Lattice constant a: calculated and measured

Hf5Sn3 (P63/mcm): experiment: 8.36 Å (D8_8); 8.333 Å (X-ray powder diffraction) | calculated: PBE0 8.409 Å; DFT (LDA) 8.272 Å; hybrid DFT (HSE06) 8.387 Å
γ′-Ni3Al (Pm-3m): experiment: 3.568 Å (L12); 3.57 Å (L1_2 (γ'), 298 K, stoichiometric); 3.589 Å (L1_2, 298 K) | calculated: DFT (PBE) 3.566 Å; PBE0 3.541 Å; DFT (LDA) 3.48 Å
BaHfSi3O9 (P-6c2): experiment: 6.773 Å (diffraction) | calculated: DFT (r2SCAN) 6.763 Å
cubic K2CrF6 (Fm-3m): experiment: 8.104 Å (cubic) | calculated: DFT (PBEsol) 8.157 Å
LiO2 (Fm-3m): experiment: 4.689 Å (diffraction) | calculated: DFT (r2SCAN) 4.568 Å
LaOs4Sb12 (Im-3): experiment: 9.303 Å (X-ray diffraction); 9.308 Å | calculated: PBE0 9.307 Å; DFT (r2SCAN) 9.367 Å; DFT (PBE) 9.427 Å
alpha-UO3 (P-3m1): experiment: 3.979 Å (α); 3.971 Å (α); 3.963 Å (UO3(I), hexagonal, X-ray diffraction); 3.97 Å (α) | calculated: DFT (PBEsol) 3.762 Å; hybrid DFT (HSE06) 3.76 Å
Pt7Cu (Fm-3m): experiment: 7.789 Å (kitagohaite, Ca7Ge type, powder XRD) | calculated: DFT (PBEsol) 7.762 Å; DFT (PBE) 7.857 Å; DFT (r2SCAN) 7.807 Å